Computed values

PET-OMat-S (machine-learned potential) gives rhombohedral Ba2Ni2In (R-3m, No. 166) (at 2 GPa) (remark: without LO-TO splitting) a highest optical phonon frequency at Γ of 225 cm^-1.
MACE-MPA-0 (machine-learned potential) gives orthorhombic MgRuGa (Pmmm, No. 47) (+1.6% biaxial strain in the (100) plane) (remark: without LO-TO splitting) a highest optical phonon frequency at Γ of 253 cm^-1.
rVV10 predicts that monoclinic C6H4S4 (P2_1/c, No. 14) (remark: without LO-TO splitting) has a highest optical phonon frequency at Γ of 3140 cm^-1.
r2SCAN meta-GGA gives trigonal Cd3HgMn2Te6 (P3m1, No. 156) (remark: not the ground state; without LO-TO splitting) a highest optical phonon frequency at Γ of 197 cm^-1.
r2SCAN meta-GGA gives B19 TiAu (Pmma) (remark: without LO-TO splitting) a highest optical phonon frequency at Γ of 207 cm^-1.
HSE06 hybrid DFT predicts that rhombohedral Ba4N2FBr (R-3m, No. 166) (remark: without LO-TO splitting) has a highest optical phonon frequency at Γ of 427 cm^-1.
DFT (PBEsol) predicts that monoclinic Au8Zn2Mg (C2/m, No. 12) (remark: without LO-TO splitting) has a highest optical phonon frequency at Γ of 255 cm^-1.
r2SCAN meta-GGA predicts that B2 MnPd (+1.2% biaxial strain in the (001) plane) (remark: not the ground state; without LO-TO splitting) has a highest optical phonon frequency at Γ of 210 cm^-1.
r2SCAN+U gives CrVF5 (C2/c) (remark: without LO-TO splitting) a highest optical phonon frequency at Γ of 610 cm^-1.
r2SCAN meta-GGA gives SiGe3O8 (C2/m) (remark: without LO-TO splitting) a highest optical phonon frequency at Γ of 880 cm^-1.
DFT (PBEsol) predicts that tetragonal TiGeO4 (I-4m2, No. 119) (-3.6% biaxial strain in the (110) plane, other dimensions held) (remark: without LO-TO splitting) has a highest optical phonon frequency at Γ of 830 cm^-1.
Experiment gives unstrained ZnV2O6 (C2/m) a highest zone-centre phonon of 914 cm⁻¹ (powder, Raman). DFT (PBEsol) predicts that orthorhombic ZnV2O6 (Amm2, No. 38) (+2% biaxial strain in the (001) plane, other dimensions held) (remark: without LO-TO splitting) has a highest optical phonon frequency at Γ of 1065 cm^-1.
DFT (PBEsol) gives tetragonal YLuPSbO8 (I-4m2, No. 119) (remark: without LO-TO splitting) a highest optical phonon frequency at Γ of 1006 cm^-1.
r2SCANh gives MgSnAsP (Cc) (remark: without LO-TO splitting) a highest optical phonon frequency at Γ of 357 cm^-1.
SevenNet-l3i5 (machine-learned potential) gives Au6PNbS8 (P-4m2) (remark: without LO-TO splitting) a highest optical phonon frequency at Γ of 441 cm^-1.
In the lab, CePO4 (monoclinic (monazite type), P21/c) shows a highest zone-centre phonon of 1091 cm⁻¹ (powder, infrared spectroscopy). r2SCAN+U gives rhabdophane-type CePO4 (remark: without LO-TO splitting) a highest optical phonon frequency at Γ of 1090 cm^-1.